Simulation summary

SevenNet-l3i5+D3(BJ) (machine-learned potential) gives orthorhombic silicon disulfide (Ibam) an atomic volume of 23.3 Å³ per atom. Measurements on SiS2 (Ibam) find a volume of 24.65 Å³/atom (diffraction).
PET-OMAD-S (machine-learned potential) predicts that GaAlRe₂Si₂ (P2₁/m) (2/2 SL) has a B0 of 202 GPa.
r2SCAN with HSE06 band edges predicts that a N atom occupying an O lattice site in InSiO₃ (P3̄1m) has an emission FWHM at 300 K for electron capture in charge state 0 of 0.72 eV.
r2SCAN meta-GGA gives Sc₅CSe₄ (I4/m) a Drude plasma energy ħΩ_p of 3.29 eV, a root-mean-square Fermi velocity of 4.12 ×10⁵ m/s, a product of electrical resistivity ρ and carrier mean free path λ of 21.2 ×10⁻¹⁶ Ω m², a ħω_p,min of 2.64 eV, a largest principal plasma frequency of 4.31 eV and a ρ0λ along the best axis of 14.1 ×10⁻¹⁶ Ω m².
r2SCAN meta-GGA gives ZnMgBa₆S₈ (R32) (remark: without LO-TO splitting) a highest phonon wavenumber at q = 0 (without LO–TO splitting) of 444 cm^-1.
r2SCAN meta-GGA predicts that Bi₂Pd₆Ca (P3̄m1) has a Drude plasma energy ħΩ_p of 4.84 eV, a root-mean-square Fermi velocity of 5.93 ×10⁵ m/s, a product of electrical resistivity ρ and carrier mean free path λ of 12.8 ×10⁻¹⁶ Ω m², a ħω_p,min of 4.14 eV, a largest principal plasma frequency of 5.15 eV and a ρ0λ along the best axis of 11.1 ×10⁻¹⁶ Ω m².
r2SCAN+rVV10 predicts that C₈H₆N₂O (P2₁/c) has an energy above the convex hull of 366 meV per atom, a cohesion energy of 5.14 eV/atom and a mass per unit volume of 1.44 g cm⁻³.
r2SCAN meta-GGA gives ZrTlTe₂ (P3̄m1) an atomic volume of 31.1 Å³ per atom.
HSE06 hybrid DFT gives a Sn₂ZnNi₄Y(112̄0) slab (R3̄m) (8.4 Å thick layer) a work function φ of 4.31 eV.
r2SCAN+rVV10 predicts that R-3m TlSbTe2(10-14) on Pm-3m CsPbCl3(110) has an ideal work of separation of 0.299 J m⁻², a shortest distance across the interface of 2.88 Å and an interface dipole of -0.241 eV.
r2SCAN meta-GGA predicts that TaZr₃Ca₄N₈ (R3̄m) has an average atomic basin volume of calcium from Bader analysis of 11.5 Å3, an average atomic basin volume of zirconium from Bader analysis of 11.0 Å3, an average atomic basin volume of tantalum from Bader analysis of 10.7 Å3 and an average atomic basin volume of nitrogen from Bader analysis of 14.6 Å3.
r2SCAN meta-GGA gives cubic Laves phase Co₂Yb (remark: elastically unstable) a mass per unit volume of 10.8 g cm⁻³.
r2SCAN+rVV10 with HSE06 band edges predicts that the Fm3̄m sodium chloride (100)/Cmcm CsCuO(010) heterojunction has a valence band offset Ev(NaCl) − Ev(CsCuO) of -3.45 eV and a conduction band offset Ec(NaCl) − Ec(CsCuO) of 1.05 eV.
r2SCAN meta-GGA gives Ga₄Cu (Cmmm) a B0 of 78 GPa.
r2SCAN meta-GGA predicts that Rh₃Mg₃Si₈ (F4̄3m) has an average atomic basin volume of magnesium from Bader analysis of 7.2 Å3, an average atomic basin volume of rhodium from Bader analysis of 21.9 Å3 and an average atomic basin volume of silicon from Bader analysis of 16.8 Å3.
r2SCAN+rVV10 predicts that P-3m1 Ag2F(10-10) on I-43m Li3NbO4(100) has a shortest distance across the interface of 1.88 Å and an interface dipole of 0.50 eV.
r2SCAN meta-GGA predicts that AlMgLa₃SrO₈ (Amm2) has an effective electron mass in the a direction of 0.54 m0, an electron effective mass me* along the b direction of 0.54 m0 and an electron effective mass along c of 0.85 m0.
r2SCAN+rVV10 predicts that AgYSrTe₃ (P2₁/m) has an rms displacement of Ag along the a axis at 298 K of 0.161 Å, an rms displacement u_rms of Ag along [010] at T = 298 K of 0.133 Å, a u_rms of Ag along c at 298 K of 0.132 Å, an rms displacement of Sr along the a axis at 298 K of 0.117 Å, an rms displacement u_rms of Sr along [010] at T = 298 K of 0.101 Å and a u_rms of Sr along c at 298 K of 0.130 Å.
r2SCAN+rVV10 predicts that C12H14BiBr5N2 (P21/c) has a me* at 2° from a of 1.9 m0, an electron effective mass me* along the b direction of 4.2 m0 and an electron effective mass at 2° from c* of 11 m0.
r2SCAN meta-GGA predicts that PtCa₃Si₃ (C2/m) has a C11 of 116 GPa, a C12 of 38.9 GPa, a C13 of 37.0 GPa, a C22 of 143 GPa, a C23 of 42.0 GPa and a C33 of 138 GPa.
r2SCAN meta-GGA gives HfScSb₂ (R3̄m) a computed fundamental gap including spin–orbit effects of 0.00 eV.
r2SCAN+rVV10 gives amorphous Si40Al30P30 oxide (remark: a learned potential made the glass) a dens. of 2.47 g cm⁻³.
HSE06 hybrid DFT predicts that a neutral Rb interstitial in Rb2MnI6 (Fm-3m) (36-atom cell) has a computed largest energy gap near the Fermi level of 2.242 eV, a total spin moment per cell of 13 μB and a largest local spin magnetic moment μ_spin of 4.200 μB.
HSE06 hybrid DFT gives PaLa₂NaS₆ (R3) a computed smallest direct band-gap energy Eg,dir of 3.35 eV, a computed fundamental gap including spin–orbit effects of 3.22 eV and a computed min. direct gap (incl. SOC) of 3.24 eV.